At the r²SCAN level, Ce4UN5 (I4/mmm) shows a computed E_gap of 0.00 eV.

At the HSE06 level, Ag₂Au₃Ba₃ (Cmcm) shows a computed E_gap of 0.00 eV.

According to DD-r²SCANH, AgAlO2 (Pna21) has a computed E_gap of 3.50 eV. As measured, it has a band gap of 2.95 eV (powder).

According to HSE06+D3, C₄H₉PO₄S (Pc) has a computed E_gap of 5.36 eV.

According to HSE06, SnPbLi₂Te₃ (R-3m) has a computed E_gap of 0.92 eV.

According to HSE03, NiPt₂Cr (P4/mmm) has a computed E_gap of 0.00 eV.

According to HSE06, ZnAg₂SiS₄ (Pc) has a computed E_gap of 3.00 eV. In the lab, it shows a band gap of 3.28 eV (monoclinic, direct).

According to PBEsol, pyrochlore Lu2V2O7 (Fd-3m) (no spin) has a computed E_gap of 0.00 eV.

According to rVV10, TaNbS₃Te (P3m1) (on the lattice of NbVS3Te) has a computed E_gap of 0.00 eV.

At the BEEF-vdW level, BiNi₆Sc (P4/mmm) shows a computed E_gap of 0.00 eV.

According to MS1, Ga₃AlMg₂O₈ (R-3m) (+4.5% shear strain between [11-20] and [1-100]) has a computed E_gap of 3.94 eV.

According to revPBE0, SnTaO3 (C2) (remark: doubtful) has a computed E_gap of 0.82 eV.

According to HSE06, BeCa₂Ge₂O₇ (P-42₁m) has a computed E_gap of 5.62 eV.

At the WC level, BeHgZnS3 (Imm2) (+1.5% biaxial strain in the (100) plane) shows a computed E_gap of 1.05 eV.

According to r²SCAN+rVV10, NiZnSb (F-43m) has a computed E_gap of 0.00 eV.

According to mBJ, Sn₂Ru₃Nb₂ (R3m) has a computed E_gap of 0.22 eV.